Computed values

Task: estimate the r2SCAN+U result for NiReF6 (R-3).
Answer: net spin moment 0.12 μB per atom

Q: What does DFT (r2SCAN) give for tetragonal Sc2Al2Ge2C (I4/mmm, tetragonal)?
A: The ρλ product along the least favorable axis is 54.4 ×10⁻¹⁶ Ω m².

Q: What does r2SCAN with HSE06's shift give for a-Ge0.37Te0.3Se0.14S0.19 (remark: a learned potential made the glass; this method failed a lab check: Tauc gap, between like materials)?
A: The computed E_g (Tauc) is 0.920 eV.

Q: What does WC give for tetragonal BaCa2MgO (P4/mmm, tetragonal)?
A: The lowest Γ-point phonon frequency excluding acoustic modes (imaginary reported as negative) is 95.02 cm^-1.

Task: estimate the r2SCAN+D3(BJ) result for an isolated sheet of 2H-tungsten disulfide (4-layer slab).
Answer: E_vac − E_CBM 4.01 eV
Experimentally, WS2 (R3m) has a surface electron affinity of 3.62 eV (film, 1 layer, inverse photoemission with UPS).

Q: What does r2SCAN + SOC give for NaAu2F7 (C2/c)?
A: The spin-splitting energy ΔE (VB) is 0.00 meV, the α (VB spin splitting) is 0.00 eV Å, the spin splitting Δ_CB is 0.00 meV and the conduction-band spin-splitting constant α is 0.00 eV Å.

Q: What does DFT (r2SCAN) give for orthorhombic YAg5S4 (Immm, orthorhombic) (remark: elastically unstable)?
A: The elastic constant C11 is 94.1 GPa, the elastic constant C12 is 47.2 GPa, the elastic constant C13 is 43.7 GPa, the elastic constant C22 is 93.5 GPa, the elastic constant C23 is 55.9 GPa and the elastic constant C33 is 147 GPa.

Q: What does r2SCAN+rVV10 give for orthorhombic palladium diselenide (Pbca, orthorhombic)?
A: The shear modulus μ is 22.5 GPa, the Young's modulus E is 58.0 GPa, the negative ratio of transverse to axial strain is 0.29, the calculated density is 6.69 g/cm3, the bulk modulus B is 30.8 GPa and the elastic anisotropy index Aᵁ is 8.7.
When it is measured, the density is 6.77 g/cm³ (distorted pyrite-type orthorhombic).

Q: What does DFT (r2SCAN) give for ScAuGe (P-62m)?
A: The zz component of the Sc electric-field-gradient tensor in its principal axis system is -0.20 ×10²¹ V/m², the EFG asymmetry parameter η at the Sc site is 0.23, the magnitude of e²qQ/h at the Sc site is 1.06 MHz and the highest-frequency Sc NQR line is 0.227 MHz.

Q: What does hybrid DFT (HSE06) give for La4Pd3PtBi4 (P-43m)?
A: The formation energy per atom is -1.24 eV atom⁻¹.

Task: estimate the DFT (r2SCAN) result for La6Si2Bi (Immm).
Answer: density of electronic states at ε_F 0.71 per eV per atom

Task: estimate the HSE06 + SOC result for conduction electrons in cubic strontium hafnate.
Answer: maximum PF/τ at room temperature 7.2 ×10¹⁰ W/(m K² s), maximum PF/τ at 600 K 27 ×10¹⁰ W/(m K² s) and maximum PF/τ at 900 K 55 ×10¹⁰ W/(m K² s)